Simulation summary

Within r2SCAN, YNiP (P-6m2) is found to have an E_f of -1.33 eV atom⁻¹.
K2UReO6 (Fm-3m) was studied in r2SCAN+U, where its calculated VBM–CBM gap equals 0.00 eV.
Within r2SCAN+D4, LiCd2Br2Cl3 (P3m1) (remark: without LO-TO splitting) is found to have a top zone-centre optical mode of 434 1/cm.
Sr5H4Br6 (C2/m) (no spin) was studied in PBE, where its density equals 4.03 g cm⁻³ and its E_coh per atom equals 3.17 eV atom⁻¹.
Within r2SCAN, Li6SrSi4 (R-3c) is found to have an E_f of -0.23 eV atom⁻¹.
Within optB88-vdW, Hg substituting for Cd (site 3 of 4) in Cd6Se5Te (R3) (1 in 12) is found to have a calculated widest gap in the density of states around EF of 0.594 eV and a calculated energy separation between the highest filled and lowest empty states of 0.594 eV.
Ir3Pt (Pm-3m) was studied in LDA, where its mean density of states in a window of roughly ±0.4 eV centred on EF equals 1.216 states/eV per atom.
Within revPBE, ordered Sc0.5In0.5N (P4/mmm) is found to have an electron effective mass of 0.12 m_0.
InAlN2 (R-3m) was studied in LDA (VWN), where its calculated lowest direct band-gap energy E_dir equals 2.159 eV. When Al0.5In0.5N (alloy, wurtzite, P63mc) is measured, the optical gap is 2.56 eV (film, sputtered on sapphire, degenerate n-type 10^20-10^21 cm-3, Burstein-Moss shifted).
Ba2YInTe5 (Cmc21) was studied in r2SCAN+rVV10, where its average volume per atom equals 36.2 Å³ per atom. In experiments on Ba2YInTe5 (Cmc21), the volume is 35.49 Å³/atom (153 K, diffraction).
Within optB88-vdW, TaRhCo2 (P4/mmm) is found to have an average volume per atom of 12.9 Å³ per atom.
Within r2SCAN, K8Cr4UO18(NO3)2 (P-1) is found to have a magnetic moment per atom of 0.00 Bohr magnetons per atom.
rock-salt CaS (at 2 GPa) was studied in PBE+D3(BJ), where its average volume per atom equals 21.7 Å³ per atom. In experiments on CaS (Fm-3m) at ambient pressure, the volume is 23.03 Å³/atom (diffraction).
Within r2SCAN+rVV10, SbTeI (P3m1) is found to have an E_f of -0.26 eV atom⁻¹. Experiment gives SbTeI (C2/m) a formation enthalpy of -55.9 kJ/mol (at 298 K, by electromotive force measurements).
CsCl-type ScCu was studied in r2SCAN, where its cell length a equals 3.242 angstrom, its density equals 5.289 g cm⁻³, its mean nearest-neighbor separation equals 2.807 angstrom and its mean interatomic distance between copper and its 8 nearest neighbouring atoms equals 2.807 angstrom. Experiment gives it a = 3.256 Å (diffraction).
Within r2SCAN+rVV10, cotunnite-type CaH2 (Pnma) is found to have a density of 2.00 g cm⁻³, an E_compound − E_competing phases of -365 meV/atom and an E_coh per atom of 2.99 eV atom⁻¹. As measured, it has a density of 1.902 g/cm³ (298 K) and a cohesive energy of 2.75 eV per atom.